crystal & space group & system & theory & result & measured \\
\hline
monoclinic B₄N₃P & #8 & - & PBEsol & mean high-frequency relative permittivity 6.773; coefficient of linear expansion at 300 K averaged over the three principal axes 2.784 10⁻⁶/K; thermodynamic Grüneisen parameter γth at 300 K 0.930; Cp(300 K) 89.68 J/(mol K); entropy S at T = 298.15 K 47.088 J/(mol K); orientationally averaged refractive index in the long-wavelength limit 2.603 & - \\
cubic Br₃INa₄ & #221 & - & LDA & mean high-frequency relative permittivity 3.200; coefficient of linear expansion at 300 K averaged over the three principal axes 35.83 10⁻⁶/K; thermodynamic Grüneisen parameter γth at 300 K 1.737; Cp(300 K) 204.80 J/(mol K); entropy S at T = 298.15 K 347.68 J/(mol K); orientationally averaged refractive index in the long-wavelength limit 1.789 & - \\
tetragonal MoO₈Sr₂W & #82 & - & PBEsol & mean high-frequency relative permittivity 3.696; coefficient of linear expansion at 300 K averaged over the three principal axes 12.09 10⁻⁶/K; thermodynamic Grüneisen parameter γth at 300 K 1.172; Cp(300 K) 233.3 J/(mol K); entropy S at T = 298.15 K 277.9 J/(mol K); orientationally averaged refractive index in the long-wavelength limit 1.923 & - \\
tetragonal Ca₂MoO₈W & #82 & - & PBEsol & mean high-frequency relative permittivity 4.022; coefficient of linear expansion at 300 K averaged over the three principal axes 11.65 10⁻⁶/K; thermodynamic Grüneisen parameter γth at 300 K 1.163; Cp(300 K) 229.8 J/(mol K); entropy S at T = 298.15 K 253.0 J/(mol K); orientationally averaged refractive index in the long-wavelength limit 2.006 & - \\
B1 MgS & - & - & PBEsol & mean high-frequency relative permittivity 5.479; coefficient of linear expansion at 300 K averaged over the three principal axes 14.89 10⁻⁶/K; thermodynamic Grüneisen parameter γth at 300 K 1.643; Cp(300 K) 45.98 J/(mol K); entropy S at T = 298.15 K 50.50 J/(mol K); orientationally averaged refractive index in the long-wavelength limit 2.341 & electronic permittivity 5.1 (rock salt), linear thermal expansion coefficient 14.6 10⁻⁶/K (cubic), heat capacity 45.6 J/(mol K) (298.15 K, evaluated compilation), standard entropy 50.4 J/(mol K) (298 K), refractive index 2.271 (at 589 nm, 298 K) \\
cubic Cl₃HK₄ & #221 & - & PBEsol & mean high-frequency relative permittivity 2.487; thermodynamic Grüneisen parameter γth at 300 K 1.724; Cp(300 K) 199.60 J/(mol K); entropy S at T = 298.15 K 311.12 J/(mol K); orientationally averaged refractive index in the long-wavelength limit 1.577; ne − no 0.000 & - \\
tetragonal BaMo₂O₈Pb & #82 & - & PBEsol & mean high-frequency relative permittivity 4.497; coefficient of linear expansion at 300 K averaged over the three principal axes 16.19 10⁻⁶/K; thermodynamic Grüneisen parameter γth at 300 K 1.586; Cp(300 K) 240.0 J/(mol K); entropy S at T = 298.15 K 313.6 J/(mol K); orientationally averaged refractive index in the long-wavelength limit 2.121 & - \\
rock-salt ILi & - & - & PBEsol & mean high-frequency relative permittivity 4.349; coefficient of linear expansion at 300 K averaged over the three principal axes 45.88 10⁻⁶/K; thermodynamic Grüneisen parameter γth at 300 K 2.026; Cp(300 K) 51.80 J/(mol K); entropy S at T = 298.15 K 83.00 J/(mol K); orientationally averaged refractive index in the long-wavelength limit 2.085 & electronic permittivity 3.8, linear thermal expansion coefficient 59.4 10⁻⁶/K (293 K), Grüneisen parameter 2.19 (NaCl structure, from thermal data), heat capacity 51 J/(mol K) (298.15 K, evaluated compilation), standard entropy 86.7 J/(mol K) (cubic, 298 K), refractive index 1.955 (at 589 nm, 298 K) \\
cubic CdF₈Pb₃ & #221 & - & PBEsol & mean high-frequency relative permittivity 3.347; coefficient of linear expansion at 300 K averaged over the three principal axes 24.13 10⁻⁶/K; thermodynamic Grüneisen parameter γth at 300 K 2.514; Cp(300 K) 295.4 J/(mol K); entropy S at T = 298.15 K 415.2 J/(mol K); orientationally averaged refractive index in the long-wavelength limit 1.829 & - \\
tetragonal LuO₈V₂Y & #119 & - & PBEsol & mean high-frequency relative permittivity 4.409; coefficient of linear expansion at 300 K averaged over the three principal axes 3.889 10⁻⁶/K; thermodynamic Grüneisen parameter γth at 300 K 0.687; Cp(300 K) 224.0 J/(mol K); entropy S at T = 298.15 K 238.1 J/(mol K); orientationally averaged refractive index in the long-wavelength limit 2.100 & - \\
tetragonal Ba₂MoO₈W & #82 & - & PBEsol & mean high-frequency relative permittivity 3.627; coefficient of linear expansion at 300 K averaged over the three principal axes 12.20 10⁻⁶/K; thermodynamic Grüneisen parameter γth at 300 K 1.168; Cp(300 K) 236.4 J/(mol K); entropy S at T = 298.15 K 307.1 J/(mol K); orientationally averaged refractive index in the long-wavelength limit 1.904 & - \\
rock-salt BaS & Fm-3m & at 1.5 GPa & LDA & mean high-frequency relative permittivity 5.248; coefficient of linear expansion at 300 K averaged over the three principal axes 9.813 10⁻⁶/K; thermodynamic Grüneisen parameter γth at 300 K 1.294; Cp(300 K) 48.32 J/(mol K); entropy S at T = 298.15 K 75.48 J/(mol K); orientationally averaged refractive index in the long-wavelength limit 2.291 & BaS (Fm-3m) at ambient pressure: heat capacity 49.4 J/(mol K) (298.15 K), standard entropy 18.7 cal/(mol K) (298.15 K, low-temperature calorimetry), refractive index 2.16 (at 590 nm); BaS (cubic, Fm-3m) at ambient pressure: linear thermal expansion coefficient 12 10⁻⁶/K (298 to 1273 K); BaS (rock-salt, Fm-3m) at ambient pressure: electronic permittivity 4.64 \\